r²SCAN+U gives Tl2U3MoO12 (space group C2/m) a U 5f orbital occupancy per atom of 2.4, an occupied U 5f band center relative to the valence band maximum of -3.06 eV, a Mo 4d orbital occupancy per atom of 3.6, an occupied Mo 4d band center relative to the valence band maximum of -3.72 eV, an O 2p orbital occupancy per atom of 4.6 and an occupied O 2p band center relative to the valence band maximum of -3.32 eV.
PET-OMat-S (machine-learned potential) gives the V-Mo compound VMo₂ (space group P2₁/m) a mean atomic volume of 15.0 Å^3/atom.
r2SCAN meta-GGA gives the strontium ruthenium oxide SrRu₂O₆ (space group P-31m) (T = 300 K) a Λ_median of heat-carrying phonons of 22 nm, a v_median of heat-carrying phonons of 2.6 km s⁻¹ and a median lifetime of the phonons responsible for heat conduction of 8.9 ps.
r2SCAN meta-GGA gives Pb₂BeSi₂O₇ (space group C2/c) an electronic dielectric permittivity εel (r2SCAN meta-GGA) of 3.85.
r²SCAN+rVV10 predicts that the 121Sb Mössbauer spectrum of C12H10Cl3N2Sb (space group P-1) has a δIS (Sb, rel. to InSb) of -8.33 mm/s, a Mössbauer quadrupole coupling of antimony of 6.85 mm/s, an antimony electric field gradient (Vzz) of -15.6 ×10²¹ V/m² and a quadrupole asymmetry parameter for antimony of 0.38.
r2SCAN meta-GGA gives La₂S₂HF (space group P-6m2) a static dielectric constant ε0 of 17.1.
r²SCAN+U gives the (01-12) face of cobalt molybdenum fluoride CoMoF₆ (space group R-3) (terminated by half a plane of F, with 2 F and CoMo beneath, from the bulk band edges) a CBM depth below vacuum of 5.98 eV.
r2SCAN meta-GGA gives W₂Ni₃Si Laves phase a dNN(Ni–Ni) of 2.32 Å, a minimum nickel–silicon bond distance d_min of 2.33 Å and a minimum tungsten–nickel bond distance d_min of 2.71 Å.
r²SCAN+SOC gives Ti2N (space group P-3m1) a mean atomic volume of 12.3 Å^3/atom. When Ti2N (I41/amd) is measured, the volume is 12.58 Å³/atom (diffraction).
r2SCAN meta-GGA predicts that Sr2MgMoO6 (space group I4/m) (at 300 K) has an ω at 50% κph accumulation of 108 cm-1 and an ω at 90% κph accumulation of 373 cm-1.
r2SCAN meta-GGA predicts that Li₇PS₂ (space group R-3) has a magnetization M of 0.00 μB/atom.
PET-OMat-S (machine-learned potential) gives the Ta-Ag compound Ta₃Ag (space group Cmmm) a mean atomic volume of 18.1 Å^3/atom.
r²SCAN+rVV10 with HSE06 band edges gives an interstitial H atom in barium gold tin sulfide BaAu₂SnS₄ (space group C222₁) a (1+/0) charge transition level above the VBM of 0.80 eV, a (1+/0) charge transition level below the CBM of 0.68 eV, a (0/1−) charge transition level above the VBM of 1.05 eV and a (0/1−) charge transition level below the CBM of 0.43 eV.
DFT (PBEsol) gives Rh3Au (space group Pm-3m) (on the lattice of Pt3Au) a minimum optical phonon frequency ω_min at the Γ point (imaginary modes negative) of 108.9 cm-1.
r²SCAN+rVV10 gives La6GeAs3S2 (space group C2/m) a stiffness coefficient c44 of 69.7 GPa, a stiffness coefficient c55 of 36.5 GPa, a stiffness coefficient c66 of 32.7 GPa, a stiffness coefficient c15 of 18.3 GPa, a stiffness coefficient c25 of -9.1 GPa and a stiffness coefficient c35 of -7.4 GPa.
r²SCAN+rVV10 gives the thallium copper scandium sulfide Tl₅Cu₄Sc₁₀S₂₀ (space group P-1) a mean atomic volume of 20.7 Å^3/atom.